Within r²SCAN, In2AlP2Sb [Cm, monoclinic] is found to have a calculated energy gap of 0.84 eV.
Within HSE12, NiCu [Pmma, orthorhombic] (on the lattice of PtCu) is found to have a calculated energy gap of 0.00 eV.
a (110)-oriented NiTaO4 surface [I4_1md, tetragonal] (4.6 Å film) was studied in HSE06, where its calculated energy gap equals 2.70 eV.
Within r²SCAN, Ba2Pd4Sn3Sb [P-4m2, tetragonal] is found to have a calculated energy gap of 0.00 eV.
Within r²SCAN, MgNi6Si4 [P-6m2, hexagonal] is found to have a calculated energy gap of 0.00 eV.
Within B1WC, Al2Ga2S5Se [C2, monoclinic] is found to have a calculated energy gap of 2.07 eV.
CaZnAl [P-62m, hexagonal] was studied in HISS, where its calculated energy gap equals 0.00 eV.
Cs2RuZnC6N6 [Fm-3m, cubic] was studied in revPBE0, where its calculated energy gap equals 6.70 eV.
Ba3Te2O9 [R-3m, rhombohedral] was studied in PBEsol, where its calculated energy gap equals 0.16 eV.
Within HSE06, PtVSe4 [Cm, monoclinic] is found to have a calculated energy gap of 0.70 eV.
Within HSE06, BaLaCuSe3 [Cmcm, orthorhombic] is found to have a calculated energy gap of 1.96 eV.
BaBe2As2 [I4/mmm, tetragonal] was studied in HSE06, where its calculated energy gap equals 0.69 eV.
Within HSE06, GaAl2CrS6 [C2/c, monoclinic] is found to have a calculated energy gap of 2.17 eV.
Ga5Al3PSb7 [Pmm2] was studied in HSE06, where its calculated energy gap equals 0.93 eV.
Within HISS, a (11-20)-oriented SrVZnF6 surface [P312, trigonal] (5.4 Å film) is found to have a calculated energy gap of 3.84 eV.
Ag2HgGeTe4 [I-4, tetragonal] was studied in HSE06, where its calculated energy gap equals 0.58 eV.
Within r²SCAN+U+rVV10, Tl2CuCl2F2 [Cmce, orthorhombic] is found to have a calculated energy gap of 1.39 eV.
ScPuS3 [Pnma, orthorhombic] was studied in r²SCAN, where its calculated energy gap equals 0.46 eV.
Ca2ZnO3 [Cmc2_1, orthorhombic] was studied in HSE06, where its calculated energy gap equals 4.08 eV.
a (100)-oriented Mn3Fe4 surface [C2/m, monoclinic] (8.0 Å film) was studied in HSE06, where its calculated energy gap equals 0.00 eV.
Experiment gives unstrained V3Ge (Pm-3n) a band gap of 0 eV (a metal, no gap). Within HISS, Cr3Si-type V3Ge (-1.2% uniaxial strain along [110]) is found to have a calculated energy gap of 0.00 eV.
Ag3VTe4 [P-43m, cubic] was studied in HSE06, where its calculated energy gap equals 1.29 eV.
Measurements on Ba2BiInS5 (Cmc21) find a band gap of 1.55 eV (UV-vis-NIR optical absorption). Within r²SCAN, Ba2BiInS5 [Cmc2_1, orthorhombic] is found to have a calculated energy gap of 1.85 eV.
Within r²SCAN, KTlBa5Nb8O26 [P4/mmm, tetragonal] is found to have a calculated energy gap of 1.50 eV.